DFT results

According to hybrid DFT (HSE06), chalcopyrite ZnSiP2 (I-42d) has a computed band-gap energy of 1.98 eV. In the lab, it shows a band gap of 2.07 eV (chalcopyrite, pseudodirect). According to DFT (r2SCAN), BeCu on AlGaN2(0001) has an interfacial energy σ of 0.12 J/m2. At the DFT (r2SCAN) level, In2GaP3 (I-4m2) shows a bulk elastic modulus of 74 GPa. At the hybrid DFT (HSE06) level, diffusion of interstitial Ta in wurtzite zinc(II) oxide (triply positive) (remark: In r2SCAN a form with the displaced host atom further from the guest, or the host further rearranged, lies up to 0.6 eV below the lowest compact form; In r2SCAN, at the highest saddle, a mostly filled level lies 0.18 eV above the host's conduction edge, so with that method's gap the defect may not hold this charge there) shows an Em in the (0 0 1) plane of 1.48 eV. At the PET-OMat-S (machine-learned potential) level, TiRuPdGa (I-4m2) shows a lowest zone-centre optic mode frequency (negative when imaginary) of 132.4 cm-1. At the DFT (PBEsol) level, RuIrO4 (Cmmm) (+3% uniaxial strain along [010]) shows an atomic volume of 10.7 Å^3/atom. According to r²SCAN+U shifted to the HSE06 gap, MnTcO4Br (C2/m) has a computed absorption onset relative to the band gap of 0.05 eV, a direct-transition absorption onset at α = 10 × 10⁴ cm⁻¹ of 2.35 eV, a direct optical absorption coefficient α at λ = 589 nm of 0.00 per μm and a maximum theoretical PV efficiency for a 0.5-micrometer-thick absorber (direct absorption only) of 18.4 %. According to r²SCAN with spin–orbit coupling, hole carriers in La2Pd2O5 (P42/m) (remark: The undoped crystal's own electrons and holes change the coefficient by 10 μV/K or more up to 10¹⁸ per cm³ at 900 K, and the second set's often at heavier doping and lower temperature too. Those values hang on the gap, and on giving electrons and holes the same relaxation time. r2SCAN usually makes a gap too narrow. HSE06 gives these bands a gap of 2.84 eV; The holes are so heavy that they may hop rather than move in bands, which the calculation assumes) has a thermoelectric power at 900 K and a carrier density of 1e+18 cm⁻³ of 735 μV K⁻¹, a thermoelectric power at 900 K and a carrier density of 1e+19 cm⁻³ of 627 μV K⁻¹, a thermoelectric power at 900 K and a carrier density of 1e+20 cm⁻³ of 430 μV K⁻¹ and a thermoelectric power at 900 K and a carrier density of 1e+21 cm⁻³ of 234 μV K⁻¹. At the DFT (r2SCAN) level, the (101) surface of TiCoSi (Pnma) (ending in Si over Ti) shows a work function Φ of 3.91 eV. At the MACE-MPA-0 (machine-learned potential) level, karelianite (vanadium trioxide) (remark: doubtful: it relaxed to a cell whose proportions differ from the given one's by over 8%) shows an atomic volume of 10.7 Å^3/atom. In the lab, it shows a volume of 9.91 Å³/atom (diffraction). At the r²SCAN with HSE06 band edges level, Si vacancy in GeSi3 (P-4m2) (site 1c at 0.5 0.5 0.5) (remark: further charges may be stable) shows an unpaired electron count at charge 0 of 0.00 and an unpaired electron count at charge -1 of 1. At the DFT (r2SCAN) level, Y2Ni3P4 (P-4m2) shows an imaginary part of the interband dielectric function at 3 eV of 13 and an imaginary part of the interband dielectric function at 5 eV of 8.5. According to r²SCAN+rVV10 shifted to the HSE06 gap, RbLi2PuCl6 (R-3) has an ordinary-ray index of refraction at a wavelength of 589 nm of 1.60 and a nc(589 nm) of 1.58. According to DFT (PBEsol), LaHf2CoIr (Cmcm) has a computed band-gap energy of 0.00 eV. At the r²SCAN+U level, AlMo7O12 (R-3) shows a bulk elastic modulus of 197 GPa. According to DFT (r2SCAN), MnNiRhGe (I-4m2) has a N_3d(EF) of Mn in states/(eV·Mn atom) of 0.32, a N_3d(EF) of Ni in states/(eV·Ni atom) of 0.37, a N_4d(EF) of Rh in states/(eV·Rh atom) of 0.35, a N_4s(EF) of Ge in states/(eV·Ge atom) of 0.031 and a N_4p(EF) of Ge in states/(eV·Ge atom) of 0.29. According to HSE06+D3(BJ), ordered Zn0.5Cd0.5N2F2 (C2/m) (remark: doubtful: the result may have an error that comes from the set-up or the analysis) has a highest Gamma-point phonon wavenumber of the calculated cell of 2478 cm-1. According to DFT (r2SCAN), LaVS3 (Pnma) has an electron density-of-states effective mass of 1.2 m0, an effective density of states for electrons at room temperature of 3.1e+19 cm^-3, a gap to the next-higher conduction band in the same spin channel of 0.03 eV, an E_CBM(opposite spin) − E_CBM of 0.10 eV, a hole effective mass mp* of 2.5 m0 and a m*_DOS,h of 2.7 m0. According to r²SCAN+rVV10, TiTa2Te6 (C2/m) has a nearest-neighbour Ti–Te distance of 2.75 angstrom and a nearest-neighbour Ta–Te distance of 2.76 angstrom. At the DFT (r2SCAN) level, Sr3In2O5F2 (I4/mmm) shows a nearest-neighbour In–O distance of 2.08 angstrom, a nearest-neighbour Sr–F distance of 2.44 angstrom and a nearest-neighbour Sr–O distance of 2.53 angstrom. At the DFT (r2SCAN) level, YIrPtGe2 (P4/nmm) shows an enthalpy of formation of -0.92 eV per atom. According to r²SCAN+rVV10, the orthorhombic P(010)/SnSe(100) [Pnma] interface has a W_sep of 0.397 J/m2, a shortest distance across the interface of 3.52 angstrom and an interface dipole Δ of 0.0764 eV. According to DFT (r2SCAN), MgNiPd2 (P4/mmm) has an average imaginary part of the interband relative permittivity (800–2500 nm) of 59. At the r²SCAN+rVV10 with HSE06 band edges level, a Sn-on-Sb substitution (Sn_Sb) in kermesite (antimony oxysulfide) (site 2i at 0.33 0.85 0.59) (remark: further charges may be stable) shows a (+1/-1) level relative to the valence band maximum of 0.76 eV and a (+1/-1) level's depth below the conduction band minimum of 1.20 eV. According to HSE06 with spin–orbit coupling, electron carriers in rock-salt sodium hydride has a thermoelectric power at 600 K and a carrier density of 1e+18 cm⁻³ of -635 μV K⁻¹, a thermoelectric power at 600 K and a carrier density of 1e+19 cm⁻³ of -437 μV K⁻¹, a thermoelectric power at 600 K and a carrier density of 1e+20 cm⁻³ of -244 μV K⁻¹ and a thermoelectric power at 600 K and a carrier density of 1e+21 cm⁻³ of -86 μV K⁻¹. According to DFT (PBEsol), CsAg2RhF6 (R-3) (+1.6% uniaxial strain along [11-20], other dimensions held) has a lowest zone-centre optic mode frequency (negative when imaginary) of 38.98 cm-1, a mean clamped-ion dielectric constant of 3.269 and a long-wavelength index of refraction (isotropic average) of 1.808. At the r²SCAN+rVV10 level, C19H3Cl9N2S2 (P-1) shows an enthalpy of formation of 0.04 eV per atom. According to GAM, a neutral Pd vacancy in RuPt4Pd (P4/mmm) (54-atom cell) has a density of states within about 0.4 eV of the Fermi energy of 1.383 states/eV per atom. At the DFT (r2SCAN) level, ordered Mg0.5Cd0.5BeTe2 (P3m1) shows a single-crystal elastic constant C33 of 109.0 GPa, a single-crystal elastic constant C44 of 13.89 GPa, a Poisson's ratio νH in the Hill approximation of 0.312, a polycrystalline longitudinal sound velocity of 3.853 km/s, a S-wave velocity of the polycrystalline material of 2.014 km/s and an elastic Debye temperature θD of 220.0 K. According to HSE06 with spin–orbit coupling, Zr2Pt2InSb (I-42d) has an undoped conductivity σ divided by scattering time τ at 600 K of 0.00012 ×10¹⁸ per Ω m s and an undoped conductivity σ divided by scattering time τ at 900 K of 0.0093 ×10¹⁸ per Ω m s. According to r²SCAN+rVV10, monolayer GaTe on Cd(0001) has a work of adhesion W_adh for rigid separation of 0.349 J/m2, a height of the monolayer above the substrate surface of 3.47 angstrom, a contact work function of 3.93 eV and a VL shift on addition of the two-dimensional layer of -0.0919 eV. According to r²SCAN+rVV10, C6H10N6O4 (P-1) has an energy above hull (E_hull) of 60 meV atom⁻¹, a cohesive energy per atom of 4.74 eV per atom and a D_calc of 1.74 g/cc.